First-principles data

In experiments on Zn2SiO4 (willemite, R-3), the band gap is 5.4 eV. When Zn2SiO4-II is calculated with HSE, the calculated E_g (direct) is 4.81 eV. When unstrained Ca2N (R-3m) is measured, the plasma energy is 2.78 eV (Drude-Lorentz fit to reflectivity). We ran GGA-PBEsol on rhombohedral Ca2N [#166] ((0001) biaxial strain, ε = -0.75%) and found that its near-Fermi-level density of states (DOS, window half-width ≈ 0.2 eV) is 0.293 states/eV per atom, its average band velocity magnitude at E_F is 4.660 10⁵ m/s, its intraband plasma frequency ω_p (isotropic average) is 2.716 eV, its free-carrier plasma energy in the ab plane is 3.256 eV, its ω_p ∥ c is 0.969 eV and its product of resistivity and electron mean free path, averaged over directions is 31.29 10⁻¹⁶ Ω m². We ran r²SCAN+rVV10 on tetragonal Ba2RhIrSb2 [#115] (remark: the magnetic order is undecided) and found that its net magnetization is 0.12 μB/atom. We ran GGA-PBE on tetragonal MgMnGe [#129] and found that its calculated density is 4.35 g/cc, its formation energy ΔE_cp relative to the most competing phases is 188 meV atom⁻¹, its cohesive energy is 3.05 eV atom⁻¹ and its DOS at the Fermi level is 0.16 per eV per atom. When tetragonal LaCo2Ge2 [#139] is calculated with vdW-DF-C09, the formation energy from the elements is -0.59 eV atom⁻¹. We ran r²SCAN+rVV10 on rhombohedral YZnPO [#166] and found that its calculated density is 5.14 g/cc, its formation energy ΔE_cp relative to the most competing phases is -48 meV atom⁻¹ and its cohesive energy is 5.22 eV atom⁻¹. When Na2Zn2AsP [P-6m2] is calculated with HSE, the formation energy from the elements is -0.49 eV atom⁻¹. We ran r²SCAN on orthorhombic CsSrBr3 [#62] and found that its calculated density is 3.72 g/cc and its cohesive energy is 3.59 eV atom⁻¹. When orthorhombic K2HgTiO4 [#38] is calculated with r²SCAN, the ε_inf is 4.21, the min ω_opt(Γ) is 89 1/cm, the top of the phonon spectrum at Γ with the LO–TO correction applied is 777 1/cm and the average frequency ω_avg of the polar lattice vibrations is 219 1/cm. When tetragonal RbTlS2 [#140] is calculated with r²SCAN+rVV10, the calculated density is 5.35 g/cc, the formation energy ΔE_cp relative to the most competing phases is -30 meV atom⁻¹ and the cohesive energy is 3.13 eV atom⁻¹. When Mo (Im-3m) is measured, the resistivity is 5.2 μΩ cm (bulk). We ran r²SCAN on Mo and found that its bulk resistivity at room temperature is 5.4 μΩ·cm. When KCrCl3 (phase not stated) is measured, the formation enthalpy is -203.7 kcal/mol. When orthorhombic KCrCl3 [#62] is calculated with GGA-PBE, the formation energy from the elements is -1.41 eV atom⁻¹. We ran VASP (PBEsol) on CuAlO2 (dopant: Mg, doping density: 10^16.6/cm³, growth: 880 °C at anion share 0.6 and Cu share 1) (remark: in holes, at the solubility limit) and found that its log10 doping limit (cm⁻³) is 20.64. When Zr3N3IF3 [P-1] is calculated with r²SCAN+rVV10, the calculated density is 4.67 g/cc, the formation energy ΔE_cp relative to the most competing phases is 168 meV atom⁻¹ and the cohesive energy is 6.10 eV atom⁻¹. We ran PET-OMAD-S (machine-learned potential) on stannite-type Cu2ZnGeSe4 (remark: without LO-TO splitting) and found that its highest phonon wavenumber at q = 0 (without LO–TO splitting) is 258 1/cm. When tetragonal SrCdBi2 [#139] is calculated with r²SCAN+rVV10, the net magnetization is 0.00 μB/atom.